O6SnSr2Zr (Pmm2) by SevenNet-l3i5 (machine-learned potential) → volume 14.3 Å³/atom
Co2Si2Ta (I4/mmm) by vdW-DF3-opt2 → volume 12.5 Å³/atom
MoPd3Se8 (R-3) by PBEsol → volume 19.1 Å³/atom
ThMg2 (Fd-3m) by r2SCAN → volume 26.1 Å³/atom; vs measured: volume 26.23 Å³/atom (diffraction)